Simulation summary

Mn2V4O13 (C2/m) | r²SCAN+U | volume: 12.3 Å³/atom
AgZnPS4 (I-4) | DFT-PBEsol | hole mass (harmonic mean over directions): 0.720 m_e | shear modulus (Hill average): 17.68 GPa | Young's modulus (Hill average): 46.34 GPa | elastic constant C11: 57.94 GPa | elastic constant C12: 23.32 GPa
LaCoSi2 (Cmcm) | DFT-PBEsol | volume: 17.4 Å³/atom
CuNi4O8 (R-3m) | r²SCAN+U | density: 5.33 g/cm³ | states at Fermi level: 0.30 per eV per atom
TaZn3 (Pm-3m) | r²SCAN, from the optical spectrum | plasma energy of the free electrons: 4.84 eV
Ga2PN (P3m1) | DFT-PBEsol | elastic constant C33: 254.2 GPa | elastic constant C44: 51.79 GPa | Poisson's ratio (Hill average): 0.282 | Vickers hardness (empirical estimate): 8.582 GPa | longitudinal speed of sound in a polycrystal: 6.159 km/s | transverse speed of sound in a polycrystal: 3.394 km/s
MgTa2S4 (Imm2) | r²SCAN with independent particles and r²SCAN's gap, where absorption reaches 1 per μm (remark: by direct transitions alone, 1.30 eV above the indirect gap) | photon energy at which absorption reaches 1 per μm: 1.59 eV
ilmenite-type NiMnO3 (R-3) | r²SCAN+U fit to orders, mean field | mean-field Curie temperature by the fit to orders: 307 K
CsCoO2 (Fdd2) | DFT-HSE06 | calculated least direct gap: 3.22 eV | density: 5.14 g/cm³
NaMnTe2 (Pc) | DFT-r2SCAN | density: 4.48 g/cm³ | energy above competing phases: 166 meV/atom | cohesive energy: 2.80 eV/atom | states at Fermi level: 0.18 per eV per atom; vs lab value: NaMnTe2 (P3m1): density 4.068 g/cm³ (single crystal, X-ray density, single-crystal X-ray diffraction)
GdTiSi2 (Pmn2_1) | DFT-PBE | density: 5.88 g/cm³ | energy above competing phases: 97 meV/atom | cohesive energy: 5.22 eV/atom | states at Fermi level: 0.64 per eV per atom
LiBeAs (Pnma) | a calculation of effective masses (r²SCAN on HSE06+D3's structure, without spin-orbit coupling) | hole mass in the lightest direction: 0.23 mₑ | hole mass in the heaviest direction: 2.62 mₑ | holes' distance to the next band at their edge: 0.05 eV | electrons' least distance to the next band, among the states near their edge: 0.00 eV | holes' least distance to the next band, among the states near their edge: 0.01 eV | mean mass of the heavier carrier in r2SCAN: 0.51 mₑ
NaCl-type calcium monoselenide | DFT (LDA) | shear modulus (Hill average): 37.59 GPa | Young's modulus (Hill average): 92.53 GPa | elastic constant C11: 132.8 GPa | elastic constant C12: 19.51 GPa | elastic constant C44: 28.41 GPa | Poisson's ratio (Hill average): 0.231
Mg6Ni16P7 (Fm-3m), compare: mixture | DFT (LDA) | volume in LDA: 11.31 Å³ per atom | formation energy in LDA: -0.624 eV per atom
CuPt-ordered GaP0.5As0.5 (R3m) | GLLB-SC | calculated smallest direct gap: 1.813 eV; vs lab value: GaP0.5As0.5 (alloy, F-43m): smallest direct gap 2.04 eV (polycrystal, 1e+17 carriers per cm³, 300 K, electroreflectance)
ordered Sr0.5Ca0.5SiP2 (I-4) | DFT-r2SCAN | volume: 22.3 Å³/atom
MoSi2-type TaNi2 | EAM (force field) (remark: doubtful: it relaxed to a cell whose proportions differ from the given one's by over 8%) | volume: 12.7 Å³/atom; vs lab value: volume 13.23 Å³/atom (diffraction)
Tl3CuBr5 (C2/c) | DFT-r2SCAN | formation energy: -0.77 eV/atom
KY2NbO6 (Pnnm) | DFT-r2SCAN | density: 4.64 g/cm³ | cohesive energy: 6.50 eV/atom
FeMo2O7 (P-1) | r²SCAN+U | formation energy: -1.84 eV/atom
Mn2FeCo2Ge (P-3m1) | DFT-r2SCAN | calculated band gap: 0.00 eV
EuBiThO5 (P4/nmm) | the free ion's multiplets | free f ion's effective moment at 300 K: 3.1 μB
rock-salt ZrN (Fm-3m), -2% biaxial strain in the (001) plane | CHGNet 0.3.0 (machine-learned potential) | lowest optical phonon at the zone centre (negative if imaginary): 226.2 cm⁻¹
YBi2O4F (P4/mmm) | DFT-PBEsol (remark: doubtful) | hole mass (harmonic mean over directions): 0.876 m_e